Computed values

| formula | space group | case | experiment | theory | remark | result |
|---|---|---|---|---|---|---|
| Sr₃AlP₃ | Cmce | La_Sr defect, on the 16g position, fractional coordinates 0.18, 0.18, 0.87 | - | r2SCAN+rVV10 with HSE06 band edges | - | number of unpaired spins in charge state +1 0.00; number of unpaired spins in charge state 0 1 |
| LiBi(BO3)2 | R-3 | - | - | r2SCAN shifted to the HSE06 gap | - | refractive index n (λ → ∞) 1.99; ε_∞ 3.96; RI at 589 nm 2.07; double refraction at long wavelengths 0.205; optical birefringence at 589 nm 0.253; Abbe number V_d 15 |
| La3Ir2Ge7 | Cmmm | - | - | DFT (r2SCAN) | - | imaginary dielectric function ε_2 (interband only) at 3 eV 14; imaginary dielectric function ε_2 (interband only) at 5 eV 9.4 |
| Sr₃Al₂N₄ | Pnna | at 600 kelvin | - | DFT (r2SCAN) | - | κ-weighted median phonon group velocity for transport along the most conductive direction 2.9 km/s; median heat-carrier lifetime in the most thermally conductive direction 0.56 ps |
| BaPtBi | P6̄m2 | - | - | r2SCAN+rVV10 | - | net spin moment μ_S from a spin-orbit calculation 0.05 μB per formula unit |
| ordered CoGe₀.₅Si₁.₅ | R3̄m | - | - | DFT (r2SCAN) | - | average volume per atom 13.0 Å^3/atom |
| TiSbS₄ | C2/m | - | - | r2SCAN+rVV10 | - | lightness (L*) 59; CIE 1976 a* coordinate 2; CIELAB b* 0.00; chroma (C*_ab) 2 |
| BaLa₅S₈ | I4̄ | - | - | DFT (r2SCAN) | - | imaginary dielectric function ε_2 (interband only) at 0.5 eV 2.9; imaginary dielectric function ε_2 (interband only) at 0.75 eV 2.6; imaginary dielectric function ε_2 (interband only) at 1 eV 2.5; imaginary dielectric function ε_2 (interband only) at 1.25 eV 1.4; imaginary dielectric function ε_2 (interband only) at 1.5 eV 1.7; imaginary dielectric function ε_2 (interband only) at 2 eV 0.84 |
| Ba₈PtP₂ | C2/m | - | - | DFT (r2SCAN) | - | average volume per atom 47.2 Å^3/atom |
| a-SiO₂/largely crystalline HfO₂ with a dipole layer of mixed oxide, 75% Na plus 25% Ti | - | - | - | DFT (r2SCAN) | a learned potential made the glass | gate threshold voltage shift -1.309 V; change in thickness on adding the layer 1.765 Å; energy per cation with respect to the bulk crystalline oxide -1.028 eV |
| SrV₃O₇ | Pnma | - | SrV3O7 (Pmmn): volume 13.43 Å³/atom (225 K, diffraction) | r2SCAN+U | - | orientation-averaged linear expansion coefficient α(300 K) 8.5 ppm/K; full-QHA average linear expansion coefficient α at 300 K 8.0 ppm/K; Grüneisen parameter γ at 300 K 0.24; isochoric temperature derivative of pressure at 300 K 0.53 MPa/K; ΔV_ZP/V_static 0.86 % of volume; V(300 K) 13.90 Å^3/atom |
| YPt₆O₈ | Pm3̄ | slab: large | - | DFT (r2SCAN) | −1.81 eV and −0.48 eV on other faces | adsorption energy E_ads of S at the r2SCAN level -2.25 eV |
| ZnGeI₄ | Cmcm | - | - | the study of doping limits (r2SCAN, against HSE06's band edges) | - | n-type dopability limit below the conduction-band minimum (CBM) 1.38 eV |
| SnGeTe₃ | P3̄1m | - | - | r2SCAN+rVV10 | - | bulk modulus 28 GPa |
| Li₂Mg₂NiIrSn₂ | P4̄m2 | - | - | DFT (r2SCAN) | - | Li–Sn nearest-neighbor distance 2.71 Å; Ni–Sn nearest-neighbor distance 2.71 Å; Li–Mg nearest-neighbor distance 2.74 Å; Mg–Ir nearest-neighbor distance 2.74 Å |
| RbBe2P3O10 | C2/c | Cl on O's site, site 8f at 0.17 0.07 0.86 | - | hybrid DFT (HSE06) | - | trap level E_t − E_v (+/-) 4.79 eV; trap depth E_c − E_t (+/-) 2.81 eV |
| LaBrI2 | Cmcm | - | - | rVV10 | - | electron band mass 1.86 mₑ |
| LiPbVCl₆ | P312 | - | - | hybrid DFT (HSE06) | - | largest absolute integrated magnetization in any V atomic sphere 1.76 μB |
| Ti₃V₂Ge₃ | P6₃/mcm | - | - | DFT (r2SCAN) | - | single-crystal elastic constant C11 289 GPa; single-crystal elastic constant C12 132 GPa; single-crystal elastic constant C13 36.1 GPa; single-crystal elastic constant C33 319 GPa; single-crystal elastic constant C44 79.2 GPa |
| Cd3BeO4 | Pmn21 | - | - | DFT (r2SCAN) | - | α_e 0.712; conduction-band polaron binding energy 44 meV; e⁻ polaron eff. mass 0.22 mₑ; hole Fröhlich parameter α_h 1.91; polaronic binding energy of a hole 121 meV; mean energy of the longitudinal polar phonons 62 meV |
| Rb₂HgMnBr₆ | C2/m | - | - | r2SCAN+U+rVV10 | - | m_e*[010] 0.35 mₑ; effective electron mass at 2° to the a direction 0.37 mₑ; m_e* (2° from c*) 0.41 mₑ |
| BaTeS₃ | Pnma | electrons | - | r2SCAN with spin–orbit coupling | - | thermoelectric power (TEP) at 900 K with doping of 1e+18 per cubic centimetre -710 μV K⁻¹; thermoelectric power (TEP) at 900 K with doping of 1e+19 per cubic centimetre -512 μV K⁻¹; thermoelectric power (TEP) at 900 K with doping of 1e+20 per cubic centimetre -315 μV K⁻¹; thermoelectric power (TEP) at 900 K with doping of 1e+21 per cubic centimetre -130 μV K⁻¹ |
| LiZr₂(AsO₄)₃ | R3̄c | - | - | DFT (r2SCAN) | - | electric field gradient (EFG) V_zz at lithium nuclei 0.019 ×10²¹ V/m²; Li quadrupolar asymmetry parameter η_Q 0.00; Li NQCC (absolute value) 0.018 MHz; maximum lithium nuclear quadrupole resonance (NQR) frequency 0.009 MHz; electric field gradient (EFG) V_zz at zirconium nuclei -0.86 ×10²¹ V/m²; Zr quadrupolar asymmetry parameter η_Q 0.00 |
| InTeI | P2₁/c | - | - | r2SCAN+rVV10 | - | calculated bandgap 1.96 eV |
| glassy In₀.₉₅Zn₀.₀₅O₁.₄₈ | - | - | - | r2SCAN+rVV10 | a learned potential made the glass | harmonic specific heat at 100 K 0.168 J/(g K); harmonic specific heat at 150 K 0.241 J/(g K); harmonic specific heat at 200 K 0.296 J/(g K); harmonic specific heat at 250 K 0.336 J/(g K); harmonic specific heat at 300 K 0.363 J/(g K); harmonic specific heat at 400 K 0.397 J/(g K) |
| scheelite SrWO₄ | I4₁/a | +1.6% strain applied along the [110] axis | - | TASK | - | calculated bandgap 5.48 eV |
| Na₂SrZnAs₂ | Pmc2₁ | - | - | DFT (r2SCAN) | - | average volume per atom 23.4 Å^3/atom |
| ordered SrIr₂Sn₁.₅Ge₀.₅ | P4̄m2 | - | - | DFT (r2SCAN) | - | electric field gradient (EFG) V_zz at strontium nuclei 1.42 ×10²¹ V/m²; Sr quadrupolar asymmetry parameter η_Q 0.20; Sr NQCC (absolute value) 10.5 MHz; maximum strontium nuclear quadrupole resonance (NQR) frequency 1.74 MHz; electric field gradient (EFG) V_zz at germanium nuclei -5.00 ×10²¹ V/m²; Ge quadrupolar asymmetry parameter η_Q 0.00 |
| Ni₅SnAs | P4/mmm | - | - | DFT (r2SCAN) | - | hyperbolic window width 0.00 eV; average interband ε₂ between 800 and 2500 nm 46 |
| V₆CrFe₅ | Immm | - | - | r2SCAN with spin–orbit coupling | - | E_MCA 0.0034 meV per magnetic atom; κ (magnetic hardness) 0.87; upper limit of the energy product 14 kJ/m³; spin magnetization μ₀M 0.26 T |
| LiVO₂F₂ | P2₁/c | - | - | DFT (r2SCAN) | - | V NQCC (absolute value) 5.20 MHz; maximum vanadium nuclear quadrupole resonance (NQR) frequency 1.09 MHz |
| Gd₃Ni₇B₂ | P6₃/mmc | (101̄0)-oriented surface | - | DFT (r2SCAN) | - | E_surf 1.65 J/m^2 |